Formula & Symmetry & Case & Method & Remark & Result & expt. \\
\hline
MgAl2 & I41/amd & (103) surface, ending in MgAl2 over MgAl2, pattern: 1 of 2 that end so & r²SCAN & - & direction-averaged surface stress (tensile positive) 1.2 N/m & - \\
rhombohedral Be2F8PuTl & #148 & - & r²SCAN & - & μ_Pu 4.42 Bohr magnetons & - \\
ScAs contact to 4H-SiC(000-1) & - & - & r²SCAN with HSE06 band edges & this method failed its lab check & φBn 2.45 eV; φBp 0.68 eV & - \\
tetragonal GeO2 & - & shear strain of +3% between the [001] and [110] directions & r²SCAN+D3(BJ) & - & frequency of the lowest Γ-point optical mode (negative values denote imaginary frequencies) 163.2 cm⁻¹; average ε∞ 3.987; n∞ (orientational average) 1.997 & unstrained GeO2 (P42/mnm): electronic permittivity 4.4 (along c); unstrained GeO2 (tetragonal, rutile, P42/mnm): refractive index 2.05 \\
monoclinic O8Sr2Te3 & #15 & - & r²SCAN & - & energy above the convex hull 40 meV/atom; cohesion energy 4.40 eV per atom; density 4.04 g/cm³; formation enthalpy with spin-orbit coupling -1.844 eV per atom & - \\
orthorhombic B4Ba3H12O3 & #36 & - & r²SCAN & - & CBM effective mass 0.81 m0 & - \\
orthorhombic AlCoNb & #63 & (001) facet & RPBE & on the Nb side of (001), next to Al and Nb & DFT-RPBE N2 dissociation barrier relative to the adsorbed molecule 0.66 eV & - \\
triclinic B2Li3NiO6 & #2 & - & r²SCAN+U & - & first-neighbor distance r(B–O) 1.34 Å; first-neighbor distance r(Ni–O) 1.82 Å; first-neighbor distance r(Li–O) 1.89 Å & - \\
cubic Fe2InTa & #225 & - & r²SCAN & - & plasma frequency 3.00 eV; rms band velocity at the Fermi level 3.79 ×10⁵ m/s; ρλ 21.6 ×10⁻¹⁶ Ω m² & - \\
In0.375Ga0.625As0.8125Sb0.1875/Al0.5625Ga0.4375As0.25Sb0.75 interface on a (001) InP substrate & - & - & HSE06 + SOC & - & conduction band offset ΔEc (positive if lower in In0.375Ga0.625As0.8125Sb0.1875) 0.893 eV; valence band offset ΔEv (positive if lower in Al0.5625Ga0.4375As0.25Sb0.75) -0.207 eV; calculated band gap Eg of In0.375Ga0.625As0.8125Sb0.1875 0.505 eV; calculated band gap Eg of Al0.5625Ga0.4375As0.25Sb0.75 1.19 eV & - \\
monoclinic Ba2F4O3W & #9 & Cl_O, 4a position with (x, y, z) = (0.06, 0.41, 0.18) & r²SCAN with HSE06 band edges & - & E(+1/0) - E_VBM 3.75 eV; donor ionization energy (+1/0) 1.54 eV; acceptor ionization energy (0/-1) 4.91 eV & - \\
monoclinic S6ScY3 & #11 & p-type carriers & r²SCAN + SOC & - & maximum PF/τ at 300 K 5.2 ×10¹⁰ W/(m K² s); maximum PF/τ at 600 K 9.7 ×10¹⁰ W/(m K² s); maximum PF/τ at 900 K 12 ×10¹⁰ W/(m K² s) & - \\
R-3m Ba2PCl(0001) on Fddd RuAl2(001) & - & - & r²SCAN+rVV10 & - & work of separation (WoS) 0.694 J m-2; minimum atom–atom distance between film and substrate 2.47 Å; interface dipole -0.669 eV & - \\
KAgBr3 & R-3c & - & r²SCAN+rVV10 & has imaginary modes & most negative phonon frequency -50 cm⁻¹ & - \\
cubic Ir(111) deposited on tetragonal CuAl2(110) & - & - & r²SCAN+rVV10 & - & work of separation (WoS) 5.30 J m-2; minimum atom–atom distance between film and substrate 2.47 Å; contact potential 1.05 eV & - \\
Ba2MgH6 & Fm-3m & - & r²SCAN+rVV10 & - & density 3.89 g/cm³; ΔE vs. competing phases 29 meV/atom; cohesion energy 2.82 eV per atom & - \\